cubic AgNi6Y12 [Im-3] by r2SCAN → site moments (Y) 0.06 μB, site moments (Ni) 0.07 μB, site moments (Ag) 0.18 μB
orthorhombic TiFeO3 [Cmcm] by HSE06 → sizes of the largest moments within atomic spheres (Fe) 3.28 μB; vs observed: TiFeO3 (R-3): ordered moment 4 μB (for Fe, approximate, neutron diffraction)
LiNbO3-type MgGeO3 by r2SCAN+rVV10 → density-of-states mass of the electrons 0.39 mₑ, density-of-states mass of the holes 7.14 mₑ, electrons' least distance to the next band, among the states near their edge 4.87 eV, electron mass in the lightest direction 0.35 mₑ, electron mass in the heaviest direction 0.43 mₑ, distance from the electrons' edge to the other spin's 0.00 eV
CuMgMn3O8 [Cm] by r2SCAN+U → Curie Weiss temperature 84 K
cubic Pt3Co [Pm-3m], +2.4% shear deformation between [110] and [001] by LDA → net moment 0.6 μB/atom; vs observed: unstrained Co0.25Pt0.75 (Pm-3m): saturation moment per atom 0.7 μB
monoclinic InAg2Br8 [C2/m] by r2SCAN+rVV10 → volume 32 Å³/atom
CaBi4S7 [Cm] by r2SCAN + SOC → valence spin splitting 0.00 meV, valence spin splitting coefficient α 0.17 eV Å, conduction spin splitting 120 meV, conduction spin splitting coefficient α 1.1 eV Å
monoclinic Mg4CuO5(201) [P2_1/m] by r2SCAN+U → surface energy 1.1 J/m2
orthorhombic Ir4MoNb3 [Pmmm] by r2SCAN → energy of formation -0.5 eV/atom
Lu3Ca electrode on a-HfSiO4 by r2SCAN (remark: a learned potential made the glass; this method failed a lab check: effective work function on HfO₂) → effective work function 3.62 eV
rhombohedral In2LaNaBr6 [R3] by r2SCAN → lowest optical phonon at the zone centre (negative if imaginary) 30.98 cm⁻¹, mean electronic relative permittivity 3.610, long-wavelength refractive index (mean over directions) 1.900, birefringence (extraordinary less ordinary index) -0.031
Cs5PS4Cl2 [Amm2] by r2SCAN+rVV10 → volume 38 Å³/atom
rhombohedral ScY3O6 [R-3] by AMSET without the carriers' screening of phonons (r2SCAN's bands fitted to HSE06's, with spin-orbit coupling) → Seebeck coefficient with 10¹⁹ holes per cm³ at 600 K by AMSET 610 μV/K, rate at which polar phonons scatter holes in the pure crystal at 600 K 256.7 per ps, share of polar phonons in the pure crystal's scattering of holes at 600 K 78 %, conductivity with 10¹⁹ holes per cm³ at 600 K by AMSET 1 S/cm
YOsRhSi2 [I-4m2] by r2SCAN → energy of formation -1.0 eV/atom
monoclinic Co3Mn4Sc2C3 [C2/c] by r2SCAN → mean Bader basin volume (Sc) 9.9 Å³, mean Bader basin volume (Mn) 10.1 Å³, mean Bader basin volume (Co) 15.6 Å³, mean Bader basin volume (C) 10.3 Å³
orthorhombic Li4NI [Pbcm] by r2SCAN shifted to the HSE06 gap → onset of direct absorption at 1 per μm 3.18 eV, calculated onset above band gap 0.38 eV, onset of direct absorption at 10 per μm 3.68 eV, direct absorption at 589 nm 0.00 per μm, efficiency of an ideal solar cell 0.5 μm thick by direct absorption 3.5 %